DFT results

Task: estimate the HSE06 result for Cs3HSe2O8 (space group C2/m).
Answer: computed electronic band gap 6.1 eV

Q: What does r2SCAN give for CsRbTe (space group P42/mmc, tetragonal)?
A: The computed electronic band gap is 2.0 eV.

Q: What does r2SCANh give for indium(II) sulfide (InS) (space group P-6m2, hexagonal) (on the lattice of InSe)?
A: The computed electronic band gap is 1.4 eV.
As measured, unstrained InS (Pnnm) has a band gap of 1.9 eV (single crystal, 300 K, optical measurements).

Q: What does HSE06 give for zinc titanium nitride (ZnTiN2) (space group Cc, monoclinic)?
A: The computed electronic band gap is 3.4 eV.

Q: What does HSE06 give for KNaPa2O6 (space group R3)?
A: The computed electronic band gap is 5.0 eV.

Task: estimate the HSE06 result for SrYb(OH)2Br2 (space group P3m1, trigonal).
Answer: computed electronic band gap 2.2 eV

Task: estimate the r2SCAN result for La2Co4MgZn (space group Amm2, orthorhombic) (on the lattice of Sc2Co4MgZn).
Answer: computed electronic band gap 0.0 eV

Q: What does HSE06 give for NH4FeCl4 (space group I41/a, tetragonal)?
A: The computed electronic band gap is 3.6 eV.

Task: estimate the WC result for Ag2PbSnS2Se2 (space group C2, monoclinic).
Answer: computed electronic band gap 0.5 eV

Q: What does HSE06+D3 give for LuScSe2BrCl (space group Pmm2) (on the lattice of LuScS2BrCl)?
A: The computed electronic band gap is 2.4 eV.

Q: What does PBEsol give for Bi2I4O13 (space group P212121, orthorhombic)?
A: The computed electronic band gap is 2.9 eV.

Task: estimate the r2SCAN result for TaPtCu (space group P-6m2, hexagonal).
Answer: computed electronic band gap 0.0 eV

Task: estimate the HSE06 result for Ca3NCl3 (space group P21/m, monoclinic).
Answer: computed electronic band gap 3.8 eV

Task: estimate the PBEsol+DMFT result for ordered Hf0.5Zr0.5Mn2 (space group F-43m, cubic) (-1% uniaxial strain along [110]).
Answer: computed electronic band gap 0.0 eV

Task: estimate the HSE06 result for iron trialuminide (FeAl3) (space group P42/mnm, tetragonal).
Answer: computed electronic band gap 0.7 eV

Q: What does r2SCAN+D4 give for FrSiON (space group Cmce)?
A: The computed electronic band gap is 2.2 eV.

Q: What does r2SCAN give for Ca2RhCu3 (space group R-3m, rhombohedral)?
A: The computed electronic band gap is 0.0 eV.

Task: estimate the HSE06 result for PuFeH4 (space group Cmcm).
Answer: computed electronic band gap 0.0 eV

Task: estimate the HSE06 result for Na3PuO4(OH)2 (space group Fdd2, orthorhombic).
Answer: computed electronic band gap 3.6 eV

Task: estimate the HSE06 result for C3H10NO5P (space group P21/c, monoclinic).
Answer: computed electronic band gap 6.7 eV

Q: What does N12-SX give for Pb2BiNbO6 (space group R3, rhombohedral) (on the lattice of Sn2BiNbO6)?
A: The computed electronic band gap is 3.3 eV.

Q: What does HSE06 give for CsLiMgS2 (space group I-4m2)?
A: The computed electronic band gap is 4.3 eV.

Q: What does HSE06 give for V5Mo (space group P4/mmm, tetragonal)?
A: The computed electronic band gap is 0.0 eV.

Task: estimate the r2SCAN+D4 result for SrMg4S5 (space group C2/m, monoclinic).
Answer: computed electronic band gap 3.7 eV